compound	symmetry	case	method	remark	result	experiment
rhombohedral AuLuTe2	#166	-	BLYP	-	hole mass (harmonic mean over directions) 0.320 m_e	-
rhombohedral GaZnPdSr	#160	-	r²SCAN	-	density of states within about 0.4 eV of the Fermi level 0.428 states/eV per atom	-
omega-phase titanium	-	-	r²SCAN	-	volume 17.1 Å³ per atom	Ti (P63/mmc): volume 17.66 Å³/atom (diffraction)
monoclinic MoNb3Se8	#6	-	r2SCAN+rVV10	-	mean Bader basin volume (Nb) 13.7 Å³; mean Bader basin volume (Mo) 14.6 Å³; mean Bader basin volume (Se) 25.8 Å³	-
hexagonal Ga3ZnMg3Ge2	#189	-	r²SCAN	-	resistivity times mean free path along worst axis 14.9 ×10⁻¹⁶ Ω m²	-
PbZr2O2	I4/mmm	-	r²SCAN	-	field gradient Vzz (Pb) -42.7 ×10²¹ V/m²; field gradient's asymmetry (Pb) 0.00; field gradient Vzz (Zr) -1.60 ×10²¹ V/m²; field gradient's asymmetry (Zr) 0.00; quadrupole coupling size (Zr) 6.79 MHz; highest NQR line (Zr) 2.04 MHz	-
tetragonal NiPtCo2	#139	biaxially strained by -2% in the (100) plane	EAM (force field)	-	lowest optical phonon at the zone centre (negative if imaginary) 152.9 cm⁻¹	-
β-gallium(III) oxide	-	C(O)-Li(Ga)	PBE0	C_O–Li_Ga(-2) has rearranged away from the named sites	binding energy (positive if they attract) (C_O(0) + Li_Ga(-2) → C_O–Li_Ga(-2)) -0.34 eV	-
TaMnGaC	P-3m1	-	r²SCAN	-	magnetisation 0.55 T; spin polarisation at Fermi level -36 %	-
cubic MoW2V	#216	-	r²SCAN	metallic, and in good metals electrons carry most of the heat	electronic thermal conductivity by Wiedemann Franz at 300 K 170 W/(m K); bulk over shear modulus 2.31; longitudinal sound speed 5.59 km/s; transverse sound speed 2.93 km/s; mean sound speed 3.27 km/s; Debye temperature 394 K; minimum lattice thermal conductivity 1.0 W/(m K)	-
Mg2ZnBN3	P63/mmc	-	r²SCAN	-	r2SCAN gap without the coupling 1.25 eV	-
Sr2CdZnO2S2	P3m1	-	HSE06	-	calculated band gap 3.20 eV	-